First-principles data

Compound	Space group	Case	Functional	Result	experiment
NaH2AsO4·H2O	P21/m, no. 11	-	r2SCAN+rVV10	density 2.74 g/cm³; energy above competing phases -3 meV/atom; cohesive energy 3.88 eV/atom	NaH2AsO4(H2O) (orthorhombic): density = 2.535 g/cm³
KTaO3	Pm-3m	at 5 GPa	PBEsol	volume 12.4 Å³ per atom	KTaO3 (Pm-3m) at ambient pressure: volume = 12.69 Å³/atom (298 K, diffraction)
chromium(III) oxyhydroxide	Cmc21, no. 36	-	a switching path (energies and Berry phases in r2SCAN+rVV10)	ideal switching field 38.9 MV/cm	-
RbC2O2	C2/m	-	HSE06	computed band gap 4.20 eV	-
Sr2PI	R-3m, no. 166	-	HSE06@PBE	computed band gap 2.30 eV	-
Co2TiGa	Fm-3m	-	r²SCAN	largest atomic moment 1.17 μB; magnetisation 0.00 T; size of the spin polarisation at Fermi level 0.0 %; lead of parallel spins over the best other order -41 meV per magnetic atom	saturation moment per atom = 0.1875 μB
indium(I) tetrafluoroborate	P4/nmm, no. 129	-	r2SCAN+rVV10	density 3.82 g/cm³; energy above competing phases 22 meV/atom; cohesive energy 4.80 eV/atom	-
YbCu2Si2	I4/mmm, no. 139	-	r²SCAN	magnetic moment 0.00 μB per atom	-
Ag2PbO2	C2/c	temperature: 300	Boltzmann equation in PET-MAD, on a structure that the potential relaxed and DFT didn't	mean lattice thermal conductivity at 300 K by the Boltzmann equation in a learned potential 2.59 W/(m K); lattice thermal conductivity in its best direction at 300 K by the Boltzmann equation in a learned potential 3.31 W/(m K); lattice thermal conductivity in its worst direction at 300 K by the Boltzmann equation in a learned potential 1.98 W/(m K); ratio of the best direction's lattice thermal conductivity to the worst's at 300 K by the Boltzmann equation in a learned potential 1.67; mean lattice thermal conductivity with one isotope of each element at 300 K by the Boltzmann equation in a learned potential 2.60 W/(m K); mean width of the phonons, as a share of their frequency, at 300 K by the Boltzmann equation in a learned potential 2.3 %	-
Ca11Si4O18S	I4/mmm, no. 139	-	HSE06	computed least direct gap 5.02 eV	-
AlB2-type MgB2	P6/mmm	-0.5% uniaxial strain along [11-20]	r²SCAN	electron-phonon coupling constant λ 0.676; electrons' mean free path at 300 K 18.52 nm	unstrained MgB2 (P6/mmm): electron–phonon coupling constant = 0.89 (polycrystal, 87.7% dense, by McMillan's formula, McMillan formula with Tc = 39 K)
LiCo3Rh4	P4/mmm	-	r²SCAN	formation energy -0.04 eV per atom	-
AISe	R-3m, no. 166	-	PBEsol with the coupling to phonons	Sommerfeld coefficient γ 8.34 mJ/(mol K²)	-
Ba4OBr3Cl3	P63mc, no. 186	-	r2SCAN+rVV10	volume 31.0 Å³ per atom	-
SrCo2Al9	P6/mmm, no. 191	element: Al	PBEsol, harmonic	lowest optical phonon at Γ (negative if imaginary) by PBEsol 72 cm⁻¹; highest phonon at Γ without the LO shift by PBEsol 472 cm⁻¹; lowest phonon among the waves that double the cell (negative if imaginary) by PBEsol 60 cm⁻¹; most imaginary phonon (negative, or 0 if there is none) by PBEsol 0 cm⁻¹; top of the phonon spectrum by PBEsol 476 cm⁻¹; mean phonon frequency by PBEsol 242 cm⁻¹	-
Li2CdZnSb2	P-4m2, no. 115	-	r2SCAN, on the structure from r2SCAN+rVV10	electronic permittivity in r2SCAN 15.22	-
MgZnSi	F-43m, no. 216	-	HSE06	computed band gap 0.00 eV	-
YAgTe2	P-421m, no. 113	-	r2SCAN+rVV10	magnetic moment 0.00 μB per atom	-
HfPtGe	P-62m, no. 189	-	r²SCAN	magnetic moment 0.00 μB per atom	-
MgVO3	C2/m, no. 12	-	r²SCAN	computed band gap 1.57 eV	-
Zr2RuSi2	C2/m	-	r²SCAN	volume 16.9 Å³ per atom	-
NaCaIBr2	Cmcm, no. 63	-	r2SCAN+rVV10	formation energy -1.94 eV per atom	-
BeAl2SnAs4	I-4, no. 82	temperature: 300	self-consistent phonons (a learned potential corrected by r2SCAN, on DFT's structure as the potential relaxed it when warm)	lowest static frequency in the superlattice at 300 K by SCPH in a potential corrected to r2SCAN 47 cm⁻¹; static frequency of the softest mode that doubles the cell at 300 K by SCPH in a potential corrected to r2SCAN 63 cm⁻¹; static frequency of the lowest optical mode at Γ at 300 K by SCPH in a potential corrected to r2SCAN 94 cm⁻¹; static frequency of the lowest optical mode at Γ, if it's polar, at 300 K by SCPH in a potential corrected to r2SCAN 94 cm⁻¹; anharmonicity σ at 300 K by SCPH in a potential corrected to r2SCAN 0.19; volume at 300 K by SCPH in a potential corrected to r2SCAN 22.77 Å³ per atom	-
La3TiAu2Bi3	P63/mcm	-	r2SCAN+rVV10	largest atomic moment 1.01 μB; magnetisation 0.00 T; size of the spin polarisation at Fermi level 0.0 %; lead of parallel spins over the best other order -72 meV per magnetic atom	-